Calculated properties

CuZnMnSnSe4 (space group I-4, #82) (at 300 K) was studied in r2SCAN+rVV10, where its phonon thermal conductivity along the a axis equals 1.4 W/m-K, its lattice thermal conductivity along [010] equals 1.4 W/m-K and its c-axis phonon thermal conductivity kph equals 0.85 W/m-K.

Within r2SCAN+SOC, tantalum rhodium gallium antimonide (Ta2Rh2GaSb) (space group I-42d, #122) (remark: The undoped crystal's own electrons and holes change the coefficient by 10 μV/K or more up to 10¹⁹ per cm³ at 900 K, and the second set's often at heavier doping and lower temperature too. Those values, of which some even have their sign reversed, hang on the gap, and on giving electrons and holes the same relaxation time. HSE06 gives these bands a gap of 1.27 eV) is found to have a relaxation-time-normalized electrical conductivity of the undoped crystal parallel to the a axis at 600 K of 0.0015 ×10¹⁸ per Ω m s, a relaxation-time-normalized electrical conductivity of the undoped crystal parallel to the a axis at 900 K of 0.056 ×10¹⁸ per Ω m s, an intrinsic electrical conductivity in the c direction divided by the relaxation time at 600 K of 0.00074 ×10¹⁸ per Ω m s and an intrinsic electrical conductivity in the c direction divided by the relaxation time at 900 K of 0.030 ×10¹⁸ per Ω m s.

Zr6ZnAl (space group P4/mmm) was studied in r2SCAN, where its computed Eg equals 0.00 eV.

Within r2SCAN, intermetallic PdPt4Zn5 (space group P4/mmm, #123) (remark: metallic, and in good metals electrons carry most of the heat) is found to have a Pugh's ductility index (B/G) of 2.70, a speed of sound (longitudinal) of 4.46 km s⁻¹, a transverse acoustic velocity of 2.22 km s⁻¹, a mean sound velocity vm of 2.49 km s⁻¹, a θ_Debye of 307 K and a minimal lattice thermal conductivity (k_min) of 0.85 W/m-K.

The (001) surface plane of yttrium technetium carbide (Y2Tc2C3) (space group C2/m, #12) was studied in r2SCAN, where its specific surface energy equals 1.62 J/m2.

Electrons as charge carriers in Ag6SiO4(SeO4) (space group I41/amd, #141) was studied in r2SCAN+SOC (remark: The undoped crystal's own electrons and holes change the coefficient by 10 μV/K or more up to 10¹⁹ per cm³ at 300 K, up to 10²⁰ at 600 K and up to 10²⁰ at 900 K, and the second set's often at heavier doping and lower temperature too. Those values hang on the gap, and on giving electrons and holes the same relaxation time. r2SCAN can close a real gap. HSE06 gives these bands a gap of 0.81 eV), where its Seebeck coefficient at 600 K and a carrier concentration of 1e+18 cm⁻³ equals -59 μV/K, its Seebeck coefficient at 600 K and a carrier concentration of 1e+19 cm⁻³ equals -69 μV/K, its Seebeck coefficient at 600 K and a carrier concentration of 1e+20 cm⁻³ equals -112 μV/K and its Seebeck coefficient at 600 K and a carrier concentration of 1e+21 cm⁻³ equals -42 μV/K.

strontium gallium nitride (Sr3Ga2N4) (space group Pnna, #52) (at 300 K) was studied in r2SCAN, where its phonon frequency at which cumulative κ_lat reaches 50% of the total equals 51 cm⁻¹ and its phonon frequency at which cumulative κ_lat reaches 90% of the total equals 222 cm⁻¹.

Within r2SCAN, lanthanum nickel ruthenium boride (LaNiRuB2) (space group I-4m2, #119) is found to have an average volume of lanthanum atoms by Bader partitioning of 21.0 Å3, an average volume of nickel atoms by Bader partitioning of 11.8 Å3, an average volume of ruthenium atoms by Bader partitioning of 16.1 Å3 and an average volume of boron atoms by Bader partitioning of 11.7 Å3.

alpha-Mn2O3 (space group Ia-3, #206) was studied in MACE-MPA-0 (machine-learned potential), where its cell volume per atom equals 11.2 Å³/atom. Experimentally, it has a volume of 10.48 Å³/atom (diffraction).

Within r2SCAN, Pd6Ge2As (space group P-62m) is found to have a ħω_p (intraband, unscreened) of 4.39 eV, a lowest unscreened intraband plasma energy over electric-field directions of 4.29 eV, a lowest plasmon excitation energy of 16.27 eV, a quasi-static Q_LSPR (−ε1/ε2) at 633 nm of 0.08, a solar absorptance αs (opaque) of 42 % and a visible light transmittance of a 10 nm film of 20 %.

hafnium tantalum oxide (HfTa2O4) (space group I41/amd, #141) was studied in PET-OMat-S (machine-learned potential) (remark: doubtful: this method may have relaxed the cell to another structure than the given one), where its cell volume per atom equals 11.5 Å³/atom.

Ba2Ca2SiGeTe8 (space group Pm, #6) was studied in HSE06, where its min. optical phonon freq. at Γ (imag. as negative) equals -48.89 cm⁻¹.

TaNbMo8 (space group P4/m) (-1% biaxial strain in the (100) plane) was studied in CHGNet 0.3.0 (machine-learned potential), where its cell volume per atom equals 16.2 Å³/atom.

intermetallic Sc2Mg3 (space group P4/mmm, #123) was studied in r2SCAN, where its Drude plasma energy ħΩ_p equals 2.73 eV, its Fermi-surface rms average of vF equals 3.18 ×10⁵ m/s, its bulk resistivity × electron mean free path equals 24.0 ×10⁻¹⁶ Ω m², its minimum plasma energy ħω_p equals 1.39 eV, its ωp,max equals 3.19 eV and its resistivity–mean free path product along the best axis equals 18.2 ×10⁻¹⁶ Ω m².

La6Ge2SbTe3 (space group C2/m, #12) was studied in r2SCAN+rVV10, where its average volume of lanthanum atoms by Bader partitioning equals 24.4 Å3, its average volume of germanium atoms by Bader partitioning equals 38.4 Å3, its average volume of antimony atoms by Bader partitioning equals 43.0 Å3 and its average volume of tellurium atoms by Bader partitioning equals 43.8 Å3.

Within r2SCAN+rVV10, vanadium oxide (V2O5) (space group C2/m, #12) is found to have an energy above the convex hull of 15 meV/atom, an energy of cohesion of 5.94 eV/atom and a density of 3.50 g/cm^3. In experiments on V2O5 (Pmmn), the cohesive energy is 5.56 eV per atom and the density is 3.36 g/cm³ (293 K).

intermetallic Tl2InBi3 (space group P4/mmm, #123) was studied in LDA (VWN), where its density of states within about 0.2 eV of the Fermi energy equals 0.481 states/eV per atom.

Within HSE06+SOC, ThAgPO (space group P4/nmm, #129) is found to have an undoped Seebeck coefficient α at room temperature (scattering rate ∝ DOS) of -177 μV/K, an undoped Seebeck coefficient α at 600 K (scattering rate ∝ DOS) of -119 μV/K and an undoped Seebeck coefficient α at 900 K (scattering rate ∝ DOS) of -100 μV/K.

Within r2SCAN, the (100) surface of Y2MgGe2 (space group P4/mbm) (ending in Ge over Y) is found to have an E_vac − EF of 3.82 eV.

lanthanum palladium germanide (La4Pd12Ge) (space group Im-3m, #229) was studied in r2SCAN, where its imaginary part of the dielectric constant due to interband transitions at 0.5 eV equals 44, its imaginary part of the dielectric constant due to interband transitions at 0.75 eV equals 21, its imaginary part of the dielectric constant due to interband transitions at 1 eV equals 19, its imaginary part of the dielectric constant due to interband transitions at 1.25 eV equals 22, its imaginary part of the dielectric constant due to interband transitions at 1.5 eV equals 17 and its imaginary part of the dielectric constant due to interband transitions at 2 eV equals 15.

intermetallic YbCu4Ag (space group F-43m, #216) was studied in r2SCAN, where its computed fundamental gap including spin–orbit effects equals 0.00 eV. In experiments on YbCu4Ag (F-43m), the band gap is 0 eV (a metal, no gap).

Within r2SCAN, platinum silver silicide (Pt2AgSi4) (space group R-3m, #166) is found to have a reflectance at 450 nm of 41 %, a reflectance at 550 nm of 50 %, a reflectance at 633 nm of 55 % and a reflectance at 650 nm of 57 %.

PdBr2 (space group Pa-3) was studied in PBEsol, where its unit-cell parameter a equals 6.385 Å, its density equals 6.792 g/cm^3 and its average nearest-neighbor distance equals 2.610 Å. Experimentally, PdBr2 (monoclinic P2_1/c, P21/c) has a density of 5.38 g/cm³.

Within r2SCAN, silver zinc aluminum sulfide (AgZn2AlS4) (space group I-42m, #121) is found to have an energy above the convex hull of 13 meV/atom, an energy of cohesion of 3.59 eV/atom and a density of 4.01 g/cm^3.

Within r2SCAN+rVV10 with HSE06 band edges, Co on Pb's site in β-PbO (space group Pbcm) is found to have a number of unpaired electrons in the +2 charge state of 3, a number of unpaired electrons in the +1 charge state of 2, a number of unpaired electrons in the 0 charge state of 3 and a number of unpaired electrons in the -1 charge state of 2.

Within r2SCAN+rVV10, the (010) surface plane of β-K2SO4-type Rb2ZnBr4 (top layer Br, then Rb2ZnBr2) is found to have a specific surface energy of 0.18 J/m2.

The vacancy-Mg pair (V_Zn–Mg_Zn) in zinc oxide (ZnO) was studied in r2SCAN, where its energy of the lowest-lying structure found with net charge -2 and pair distance 4.56 Å, referenced to the closest pair equals -0.02 eV.

Within r2SCAN, B3AlP3As (space group Amm2, #38) (remark: without LO-TO splitting) is found to have a highest Γ-point phonon frequency of 711 cm⁻¹.

intermetallic TiMoGa6 (space group P4/mmm, #123) was studied in r2SCAN, where its imaginary part of the dielectric constant due to interband transitions at 3 eV equals 29 and its imaginary part of the dielectric constant due to interband transitions at 5 eV equals 19.

Within PBEsol, intermetallic Sc3RhAl3Sn2 (space group P-62m, #189) is found to have a bulk modulus B of 95 GPa.

Within vdW-DF2, Cd3ZnS4 (space group P-43m) is found to have a cell volume per atom of 26.3 Å³/atom.

Within HSE06+SOC, electrons as charge carriers in ordered In1.5Ga0.5O3 (space group Cmc21, #36) is found to have a Seebeck coefficient at 900 K and a carrier concentration of 1e+18 cm⁻³ of -440 μV/K, a Seebeck coefficient at 900 K and a carrier concentration of 1e+19 cm⁻³ of -247 μV/K and a Seebeck coefficient at 900 K and a carrier concentration of 1e+20 cm⁻³ of -91 μV/K.